DFT results

## c-boron arsenide, (001) biaxial strain, ε = +1.2%
r2SCAN results
volume: 14 Å³/atom
lab value: unstrained BAs (F-43m): volume = 13.63 Å³/atom (diffraction)

## NbRhO4 (space group I41md)
PBE results
volume: 11 Å³/atom

## BiRb4SbCl12 (space group R-3)
r2SCAN+rVV10 results
volume: 30 Å³/atom

## orthorhombic copper diselenide
LDA results
volume: 18 Å³/atom
lab value: volume = 20.40 Å³/atom (diffraction)

## Sc2VO8As (space group I-4m2)
r2SCAN+rVV10 results
volume: 12 Å³/atom

## 1T-Nb2CS2 (space group P-3m1)
optB86b-vdW results
volume: 16 Å³/atom
lab value: volume = 15.82 Å³/atom (diffraction)

## Mg4NdTe5 (space group P-6m2)
r2SCAN+rVV10 results
volume: 27 Å³/atom

## Ti2Se2S (space group Immm)
r2SCAN results
volume: 19 Å³/atom

## Tc3C (space group R-3m)
r2SCAN results
volume: 12 Å³/atom

## cristobalite-type boron arsenate, under an applied pressure of 5 GPa
PBEsol results
volume: 11 Å³/atom
lab value: BAsO4 (I-4) at ambient pressure: volume = 11.26 Å³/atom (diffraction)

## CaBe2P2 (space group P-3m1)
LAK results
volume: 16 Å³/atom

## ordered Mg0.75Cd0.25Te (space group P-43m)
PET-OMAD-S (machine-learned potential) results
volume: 34 Å³/atom

## Mn2NiLiO6 (space group C2/m)
r2SCAN results
volume: 10 Å³/atom

## ordered Ga0.5Al0.5Sb (space group P-4m2), (001) biaxial strain, ε = +0.75%
PET-OMat-S+D3(BJ) (machine-learned potential) results
volume: 29 Å³/atom

## Mn2Be3O5 (space group Cmc21)
r2SCAN+U+rVV10 results
volume: 9 Å³/atom

## Cu2Pt6Re (space group P-3m1)
PBEsol results
volume: 14 Å³/atom